{"formula": "C₂₃H₃₂N₄", "sg": "P1, #1", "xc": "HSE06", "computed Eg^dir [eV]": 3.27, "computed Eg (with SOC) [eV]": 3.24}
{"formula": "InAl₃N₃Sb", "sg": "P3m1, #156", "xc": "LDA", "density of states within about 0.2 eV of the Fermi energy [states/eV per atom]": 0.138}
{"formula": "litidionite (KNaCuSi₄O₁₀)", "xc": "r2SCAN+U", "mean atomic volume [Å^3/atom]": 13.4, "measured": "volume = 13.42 Å³/atom (diffraction)"}
{"formula": "MnCuGaAl", "sg": "Pmmm, #47", "xc": "r²SCAN", "Mn 3d partial density of states at the Fermi level per eV per Mn atom": 0.66, "Cu 3d partial density of states at the Fermi level per eV per Cu atom": 0.091, "Ga 4s partial density of states at the Fermi level per eV per Ga atom": 0.026, "Ga 4p partial density of states at the Fermi level per eV per Ga atom": 0.21, "Al 3p partial density of states at the Fermi level per eV per Al atom": 0.21}
{"formula": "Zr₅ZnSb₃", "sg": "P6₃/mcm, #193", "xc": "r²SCAN", "incompressibility [GPa]": 122}
{"formula": "RuGa₃", "sg": "P4₂/mnm, #136", "xc": "r²SCAN", "constant-volume specific heat capacity at 298 K [J g⁻¹ K⁻¹]": 0.301}
{"formula": "chalcopyrite ZnSiSb₂(116) surface", "xc": "r2SCAN+rVV10", "surface energy [J m⁻²]": 0.76}
{"formula": "HfTiTa2B4", "sg": "Pmm2", "xc": "r²SCAN", "number of 2p electrons per boron atom in filled states": 2.6, "occupied B 2p band center relative to the Fermi level [eV]": -4.03}
{"formula": "ZnV2O6", "sg": "C2/c", "xc": "r²SCAN", "mean Zn Bader volume [Å^3]": 8.7, "mean V Bader volume [Å^3]": 6.3, "mean O Bader volume [Å^3]": 11.9}
{"formula": "LaGeO₂Br", "sg": "I4mm, #107", "xc": "PBEsol", "remark": "without LO-TO splitting", "highest-frequency Γ mode without LO–TO splitting [cm⁻¹]": 437}
{"formula": "SrCuAl₂", "sg": "Cmcm, #63", "xc": "r²SCAN", "Sr 4d partial density of states at the Fermi level per eV per Sr atom": 0.52, "Cu 3d partial density of states at the Fermi level per eV per Cu atom": 0.078, "Al 3p partial density of states at the Fermi level per eV per Al atom": 0.39}
{"formula": "Hf3NbSe7Te", "sg": "P3m1", "xc": "r2SCAN+rVV10", "density of states within about 0.4 eV of the Fermi energy [states/eV per atom]": 0.256}
{"formula": "Ba2MgO3", "sg": "C2/c", "case": "As substituting for O (site 1 of 4), 1 in 12", "xc": "r2SCAN+D3(BJ)-ATM", "remark": "doubtful", "net spin magnetisation per cell [μB]": 0.500, "maximum spin magnetic moment on a single atom [μB]": 0.210}
{"formula": "Y5Ta2O12", "sg": "C2/m", "xc": "r²SCAN", "Y 4d partial density of states at the Fermi level per eV per Y atom": 0.008, "Ta 5d partial density of states at the Fermi level per eV per Ta atom": 0.42, "O 2p partial density of states at the Fermi level per eV per O atom": 0.023}
{"formula": "orthorhombic PdS₂", "case": "electrons in the conduction band", "xc": "HSE06 + spin-orbit coupling", "peak τ-scaled power factor σS²/τ at 300 K under the constraint abs(S) ≥ 100 μV K⁻¹ [×10¹⁰ W/(m K² s)]": 14}
{"formula": "anti-CdCl2-type Cs2O", "sg": "R-3m", "xc": "r2SCAN+rVV10", "Cs-site Vzz [×10²¹ V/m²]": 5.26, "asymmetry parameter of the electric field gradient at Cs": 0.00, "magnitude of e²qQ/h at the Cs site [MHz]": 0.436, "highest NQR transition frequency for Cs [MHz]": 0.093, "O-site Vzz [×10²¹ V/m²]": 0.25, "asymmetry parameter of the electric field gradient at O": 0.00}
{"formula": "wurtzite ZnTe", "xc": "r2SCAN+rVV10", "Zn-site Vzz [×10²¹ V/m²]": 0.015, "asymmetry parameter of the electric field gradient at Zn": 0.00, "magnitude of e²qQ/h at the Zn site [MHz]": 0.043, "highest NQR transition frequency for Zn [MHz]": 0.013, "Te-site Vzz [×10²¹ V/m²]": 1.50, "asymmetry parameter of the electric field gradient at Te": 0.00}
{"formula": "Ca2(Se2O5)(SeO3)", "sg": "P-1", "xc": "r2SCAN shifted to the HSE06 gap", "RI (long-wavelength limit)": 1.83, "ε_inf": 3.34, "index of refraction at 589 nm": 1.86, "long-wavelength Δn": 0.138, "Δn(589 nm)": 0.154, "V-number": 35}
{"formula": "Nb₃VTe₈", "sg": "P6̄m2, #187", "xc": "r2SCAN+rVV10", "electronic density of states N(EF) with SO coupling [per eV per atom]": 0.49}
{"formula": "BaSe₃(001) surface", "sg": "P4̄2₁m, #113", "case": "outermost layer 2 Se, subsurface Se, from the bulk band edges", "xc": "r2SCAN+rVV10", "VBM depth below vacuum [eV]": 6.13}
{"formula": "Ho₂Ti₃Si₄", "sg": "P4₁2₁2, #92", "xc": "r²SCAN", "interband imaginary permittivity ε″ at 0.5 eV": 68, "interband imaginary permittivity ε″ at 0.75 eV": 42, "interband imaginary permittivity ε″ at 1 eV": 25, "interband imaginary permittivity ε″ at 1.25 eV": 18, "interband imaginary permittivity ε″ at 1.5 eV": 19, "interband imaginary permittivity ε″ at 2 eV": 17}
{"formula": "ScMoF₆(100) surface", "sg": "Fm3̄m, #225", "case": "outermost layer half a plane of F, subsurface ScMoF₄ and 2 F", "xc": "r2SCAN+U", "μ_loc (topmost Mo atoms) [μB]": 1.52}
{"formula": "C₂₄H₂₀O₁₀S₂", "sg": "P1̄, #2", "xc": "r2SCAN+rVV10", "mean atomic volume [Å^3/atom]": 9.4}
{"formula": "TiS3", "sg": "P21/m", "xc": "vdW-DF3-opt2", "a-axis lattice constant [angstrom]": 4.958, "b-axis lattice constant [angstrom]": 3.388, "c lattice constant [angstrom]": 8.747, "beta [°]": 97.25, "measured": "a = 4.968, b = 3.401, c = 8.81 Å (295 K, powder X-ray diffraction, on the paper's own axes)"}